Calculated properties

In the lab, HfZn2 (Fd-3m) shows a = 7.32 Å (experimental value quoted from Drašner and Blažina). When cubic Laves phase HfZn2 is calculated with PBEsol, the mass per unit volume is 10.86 g/cm^3, the average distance from each atom to its closest neighbor is 2.704 Å, the cell parameter a is 7.232 Å and the mean distance between the hafnium site and the 16 closest atoms is 3.032 Å. We ran r2SCAN+rVV10 on CsGaF3 (Fm-3m) and found that its mass per unit volume is 4.93 g/cm^3, its signed distance to the hull of all other phases (positive above) is 86 meV/atom and its cohesive energy per atom is 4.10 eV atom⁻¹.